Calculated properties

r2SCAN+rVV10 run on C16H8Br2N2 in Cc finished: cell volume per atom = 11.9 A^3/atom
r²SCAN run on Ra2Sc2O5 in Pbam finished: cell volume per atom = 16.4 A^3/atom
DFT-LDA run on aluminum phosphide in No. 136 finished: cell volume per atom = 21.0 A^3/atom
r²SCAN run on MoNiPt6 in No. 123 finished: cell volume per atom = 14.8 A^3/atom
HISS run on VPbO2 in No. 166 finished: cell volume per atom = 14.3 A^3/atom
r²SCAN run on La3CuAg2 in No. 65 finished: cell volume per atom = 26.5 A^3/atom
DFT-LDA run on MgCr5O8 in No. 216 finished: cell volume per atom = 10.1 A^3/atom
r2SCAN+rVV10 run on K3CeBi2Se6 in No. 12 finished: cell volume per atom = 30.4 A^3/atom
r²SCAN run on Fr2K4Zn2O5 in No. 12 finished: cell volume per atom = 21.4 A^3/atom
r²SCAN run on VW in Imma finished: cell volume per atom = 14.5 A^3/atom
BEEF-vdW run on Mg2Cd2STe3 in No. 8 finished: cell volume per atom = 32.9 A^3/atom
SCAN run on cesium monosilicide in No. 142 finished: cell volume per atom = 37.5 A^3/atom; vs measured: CsSi (P-43n): volume = 38.53 Å³/atom (293 K, diffraction)
HSE run on TlC4O2F2 in No. 2 (remark: doubtful: it relaxed to a cell whose proportions differ from the given one's by over 8%) finished: cell volume per atom = 14.9 A^3/atom; vs measured: volume = 13.59 Å³/atom (293 K, diffraction)
r2SCAN+rVV10 run on RePd2 in No. 164 finished: cell volume per atom = 14.5 A^3/atom
HSE run on dhcp La in P63/mmc finished: cell volume per atom = 38.6 A^3/atom; vs measured: volume = 37.42 Å³/atom (diffraction)
GGA-PBEsol run on CaAg2Si2 in No. 139 finished: cell volume per atom = 18.5 A^3/atom